In₂La₃Si (P-3m1) by DFT-PBEsol → lowest optical phonon at the zone centre (negative if imaginary) 54.95 cm⁻¹
PtRbCsS₂ (Imm2) by r2SCAN+rVV10 → computed band gap 1.49 eV
Mn₂Na₂Se₃ (C2/c) by DFT (r2SCAN) → mean electron effective mass 1.70 m_e
UAl₂ (uranium dialuminide) (Fd-3m), +2% strain applied along the [001] axis by DFT (r2SCAN) (remark: doubtful) → volume 19.3 Å³/atom
La6ZnGa (I4/mmm) by DFT (r2SCAN) → log moment slope with log volume 1.24, hydrostatic bulk modulus 34.0 GPa
WLu₆O₁₂ (R-3) by hybrid DFT (HSE06) → computed least direct gap 4.59 eV, computed band gap with spin-orbit coupling 4.40 eV, density 9.68 g/cm³, energy above competing phases -8 meV/atom
GaCu₅Pd₂ (001) (P4/mmm) by DFT (r2SCAN) → surface energy 1.49 J/m2
cristobalite-like GeSe2 (I-42d) by r2SCAN+rVV10 and r2SCAN → strongest infrared line 265 cm-1, strongest infrared line's intensity 288 km/mol, total infrared intensity 532 km/mol, highest polar longitudinal frequency 305 cm-1
Mo₅Li₄O₁₇ (P-1) by DFT (r2SCAN) → distance to the next valence band 0.00 eV
AcHF₄ (Cmcm) by DFT (r2SCAN) → field gradient Vzz (Ac) 17.8 ×10²¹ V/m², field gradient's asymmetry (Ac) 0.74, field gradient Vzz (H) 1.45 ×10²¹ V/m², field gradient's asymmetry (H) 0.04, quadrupole coupling size (H) 0.100 MHz, highest NQR line (H) 0.076 MHz
HfMgSc₂ (R-3m) by DFT (r2SCAN) → net magnetic moment 0.00 μB/atom
ZnAgPd₆ (C2/m) by DFT (r2SCAN) → plasma frequency 4.51 eV, rms Fermi velocity 3.69 ×10⁵ m/s, resistivity times mean free path 12.2 ×10⁻¹⁶ Ω m², lowest plasma frequency 3.83 eV, highest plasma frequency 4.87 eV, resistivity times mean free path along best axis 10.3 ×10⁻¹⁶ Ω m²
Al₂Cu₂Te₃Se (C2), hole transport by HSE06 + SOC → Seebeck coefficient at 600 K (doping 1e+18 per cm³) 570 μV/K, Seebeck coefficient at 600 K (doping 1e+19 per cm³) 375 μV/K, Seebeck coefficient at 600 K (doping 1e+20 per cm³) 199 μV/K, Seebeck coefficient at 600 K (doping 1e+21 per cm³) 83 μV/K
Ag8GeS6 (Pna21) by SCAN (remark: it relaxed far from the starting structure) → lattice constant a 15.137 Å, lattice constant b 7.482 Å, lattice constant c 10.572 Å; vs lab value: a = 15.147, b = 7.47, c = 10.585 Å (298 K, powder XRD, on the paper's own axes)
Al₂Co₂Si (P-3m1) by DFT (r2SCAN) → superconducting temperature at other mu star (0.10) 0.00 K, superconducting temperature at other mu star (0.16) 0.00 K
SrB₆ (strontium hexaboride) (Pm-3m), at the lattice parameters of CaB₆ by DFT-PBEsol → computed band gap 0.00 eV; vs lab value: unstrained SrB6 (cubic hexaboride, Pm-3m): band gap 1.15 eV (single crystal, ARPES)